Simulation summary

## cubic K$_{2}$NbRuO$_{6}$ (Fm$\bar{3}$m)
DFT-LDA results
computed VBM–CBM gap: 0.0 eV

## monoclinic C$_{10}$H$_{8}$N$_{2}$ (P2$_{1}$/c), under 3 GPa
HSE06+D3 results
computed VBM–CBM gap: 3.9 eV

## monoclinic NaSb (P2$_{1}$/c), r2SCAN+rVV10 optimized structure
G0W0@r2SCAN, plus r2SCAN's shift by spin-orbit coupling results
computed VBM–CBM gap: 1.1 eV
experiment: band gap 0.82 eV

## Zr2CoGe (P21/m), +1% biaxial strain in the (010) plane
vdW-DF3-opt2 results
computed VBM–CBM gap: 0.0 eV

## tetragonal ScIn$_{2}$Al (P4/mmm), lattice fixed to that of YIn$_{2}$Al
GGA-PBEsol results
computed VBM–CBM gap: 0.0 eV

## tetragonal CsPb$_{2}$F$_{5}$ (I4/mmm), +0.8% [100] uniaxial strain
DD-r2SCANH results
computed VBM–CBM gap: 6.4 eV

## monoclinic KAuBr$_{2}$Cl$_{2}$ (C2/c)
r2SCAN+rVV10 results
computed VBM–CBM gap: 1.6 eV

## HgBi2F8 (C2/m)
GGA-PBEsol results
computed VBM–CBM gap: 3.2 eV

## Rb2CdGeSe4 (I-4)
TPSSh results
computed VBM–CBM gap: 2.4 eV

## orthorhombic HfTaW$_{2}$C$_{4}$ (Cmmm), lattice fixed to that of HfTaNb$_{2}$C$_{4}$
r²SCAN results
computed VBM–CBM gap: 0.0 eV

## galena (PbS) (Fm-3m), on the r2SCAN+rVV10 structure
CAM-B3LYP results
computed VBM–CBM gap: 3.1 eV
experiment: band gap 0.41 eV (powder, diffuse reflectance)

## monoclinic Gd$_{2}$MoO$_{6}$
r²SCAN results
computed VBM–CBM gap: 2.4 eV
experiment: band gap 3.28 eV (powder, absorption edge from reflection spectrum)

## tetragonal Ba$_{2}$SrInN (P4/mmm)
MS2 results
computed VBM–CBM gap: 0.0 eV

## trigonal SrMgZnF$_{6}$ (P312), under biaxial strain of +1% in the (0001) plane
r²SCAN results
computed VBM–CBM gap: 6.1 eV

## tetragonal RbLiMgS$_{2}$ (I$\bar{4}$m2)
HSE results
computed VBM–CBM gap: 4.2 eV

## KNaTl2Cl8 (I-4)
TASK results
computed VBM–CBM gap: 3.2 eV

## orthorhombic La$_{2}$MnO$_{2}$Se$_{2}$ (Cmc2$_{1}$)
r²SCAN results
computed VBM–CBM gap: 1.8 eV

## tetragonal TaPt$_{2}$Ag (I4/mmm)
LAK results
computed VBM–CBM gap: 0.0 eV

## Rb3PbCu2F9 (P-3m1)
HSE results
computed VBM–CBM gap: 2.6 eV

## rhombohedral InTaO$_{3}$ (R3m)
r²SCAN results
computed VBM–CBM gap: 0.4 eV

## CaAl$_{1.5}$Ga$_{2.5}$O$_{7}$ (C2/c), random mixed crystal
HSE results
computed VBM–CBM gap: 4.9 eV

## trigonal FrRb$_{2}$I$_{3}$ (P$\bar{3}$m1)
HSE results
computed VBM–CBM gap: 4.7 eV

## monoclinic ordered PbS$_{0.6}$Te$_{0.4}$ (C2/m)
HISS+SOC results
computed VBM–CBM gap: 0.4 eV

## monophosphate tungsten bronze W$_{7}$O$_{17}$(PO$_{4}$)$_{2}$
HSE results
computed VBM–CBM gap: 0.0 eV

## C8H8O2Te2 (P-1), -1% biaxial strain in the (001) plane
r2SCAN+D3(BJ) results
computed VBM–CBM gap: 0.2 eV

## monoclinic HfZrTaSe$_{6}$ (Cm)
HISS results
computed VBM–CBM gap: 0.0 eV

## monoclinic ordered CsSe$_{0.5}$S$_{0.5}$ (P2$_{1}$/c)
HSE results
computed VBM–CBM gap: 2.8 eV

## hexagonal BaPt$_{3}$Cu$_{2}$ (P6/mmm)
HSE12s+SOC results
computed VBM–CBM gap: 0.0 eV

## rhombohedral BaMg$_{2}$Pd$_{2}$Ga$_{2}$ (R$\bar{3}$m)
r²SCAN results
computed VBM–CBM gap: 0.0 eV

## monoclinic Sn$_{3}$S$_{5}$ (P2$_{1}$/m)
r2SCAN+rVV10 results
computed VBM–CBM gap: 1.2 eV

## tetragonal RbBa$_{4}$Sb$_{3}$O (I4/mcm)
HSE results
computed VBM–CBM gap: 1.6 eV

## orthorhombic CsGeB$_{3}$O$_{7}$ (Pna2$_{1}$)
r²SCAN results
computed VBM–CBM gap: 5.5 eV
experiment: band gap 5.76 eV